Simulation summary

We ran r2SCAN meta-GGA on Au3MgCa3 in Cmcm and found that its colour CIELAB (L*) is 85, its colour CIELAB (a*) is 2, its colour CIELAB (b*) is 1 and its colour CIELAB (C*) is 2. We ran r²SCAN+rVV10 on Ge3Se4S in C2/m and found that its density is 4.41 g/cm³, its energy above competing phases is 129 meV/atom, its cohesive energy is 3.42 eV/atom and its states at Fermi level is 0.27 per eV per atom. We ran HSE06+D3 on AgCaSeI in R-3m and found that its volume is 29.6 Å³/atom. When Na2HBO2 in Cmcm is calculated with r2SCAN meta-GGA, the field gradient Vzz (Na) is 0.58 ×10²¹ V/m², the field gradient's asymmetry (Na) is 0.76, the quadrupole coupling size (Na) is 1.46 MHz, the highest NQR line (Na) is 0.794 MHz, the field gradient Vzz (H) is 1.71 ×10²¹ V/m² and the field gradient's asymmetry (H) is 0.09. When non-crystalline Ta14.2Zr10.6Al7.4O67.8 is calculated with r²SCAN+rVV10 (remark: a learned potential made the glass), the density is 6.30 g/cm³. When ordered W0.5Mo0.5Se2 in Cmm2 is calculated with r²SCAN+rVV10, the highest mode slope is 1.7 cm-1/GPa, the highest mode Gruneisen parameter is 0.17, the least Gruneisen parameter of modes from 50 cm-1 is -0.1 and the bulk modulus is 35 GPa. We ran HSE06 hybrid DFT on the (001) surface of Na2Pd(NO3)4 in P21/c (ending in half a plane of O over O, N, O, half a plane of O and Na, from the bulk band edges) and found that its surface electron affinity is 4.64 eV. We ran r2SCAN meta-GGA on LaAsO3 in P2_1/m and found that its strongest infrared line is 630 cm-1, its strongest infrared line's intensity is 812 km/mol, its total infrared intensity is 3802 km/mol and its highest polar longitudinal frequency is 762 cm-1. When Cs4Cd2SnSi in Amm2 (on the lattice of Cs4Zn2SnSi) is calculated with r2SCAN meta-GGA, the lowest optical phonon at the zone centre (negative if imaginary) is 34.23 cm⁻¹. We ran r²SCAN+rVV10 on TcCs2I6 in Fm-3m and found that its largest spin moment within a sphere is 2.37 μB. When SnRh9Ti2 in P4/mmm is calculated with r2SCAN meta-GGA, the resistivity times mean free path along worst axis is 16.2 ×10⁻¹⁶ Ω m². When Ag3Pt in Pm-3m (+2% axial strain along [001] at fixed cross-section) is calculated with HISS (remark: without LO-TO splitting), the highest zone-center phonon is 167 cm-1. When CrAl3Ca4SiBO14 in P1 is calculated with r²SCAN+U, the energy above hull is 42 meV/atom and the density is 3.19 g/cm³. We ran r2SCAN meta-GGA on BaAg2SnTeS2Se in P1 and found that its calculated smallest direct gap is 0.792 eV. When BiInPd2Hf2(001) surface in I-42d (terminated by a half-occupied layer of Pd, with Hf2InBi beneath) is calculated with r2SCAN meta-GGA, the outer atoms move out from slab middle (Pd) is -0.25 Å. We ran r2SCAN meta-GGA on Co6FeTi5 in Immm and found that its magnetisation is 0.68 T and its spin polarisation at Fermi level is 58 %. When BaSr4In2 in R-3m is calculated with r2SCAN meta-GGA, the formation energy is -0.36 eV/atom. When p-type transport in Pt3Sb in I4/mmm is calculated with r²SCAN+SOC (remark: The undoped crystal's own electrons and holes change the coefficient by 10 μV/K or more up to 10²¹ per cm³ at 300 K, up to 10²¹ at 600 K and up to 10²¹ at 900 K, and the second set's often at heavier doping and lower temperature too. Those values, of which some even have their sign reversed, hang on the overlap, and on giving electrons and holes the same relaxation time. HSE06 gives these bands no gap), the highest power factor over relaxation time (900 K) is 0.18 ×10¹⁰ W/(m K² s). We ran r²SCAN+rVV10 shifted to the HSE06 gap on YTb2Tl3S6 in C2/m and found that its refractive index at long wavelengths is 2.59, its electronic permittivity is 6.70, its refractive index at 589 nm is 2.77, its birefringence at long wavelengths is 0.077, its birefringence at 589 nm is 0.097 and its onset of direct absorption at 1 per μm is 3.19 eV. We ran r²SCAN+U on NiV3O8 in C2 and found that its field gradient Vzz (Ni) is -5.07 ×10²¹ V/m², its field gradient's asymmetry (Ni) is 0.85, its quadrupole coupling size (Ni) is 19.9 MHz and its highest NQR line (Ni) is 11.1 MHz. When Ga6CrLa2 in Fm-3m is calculated with r2SCAN meta-GGA, the electrons per atom (filled shells, La 5d) is 2.3, the band centre from the Fermi level (filled shells, La 5d) is -2.42 eV, the electrons per atom (filled shells, La 4f) is 0.2, the band centre from the Fermi level (filled shells, La 4f) is -1.50 eV, the electrons per atom (filled shells, Cr 3d) is 5.0 and the band centre from the Fermi level (filled shells, Cr 3d) is -1.78 eV. We ran r2SCAN meta-GGA on AlZrPd2 in P4/mmm and found that its absorption of a small sphere in water (400 to 700 nm) is 25 μm²/μm³ and its absorption of a small sphere in water (700 to 1350 nm) is 5.1 μm²/μm³. We ran r²SCAN+rVV10 on Fe2Y5Te2 in Cmcm and found that its largest spin moment within a sphere is 2.35 μB. We ran HSE06 hybrid DFT on NiAs-type barium monoxide in P6_3/mmc ((11-20) in-plane biaxial strain of -3%) (remark: without LO-TO splitting) and found that its highest zone-center phonon is 455 cm-1. Experiment gives unstrained BaO (Fm-3m) a highest zone-centre phonon of 146 cm⁻¹ (infrared TO mode).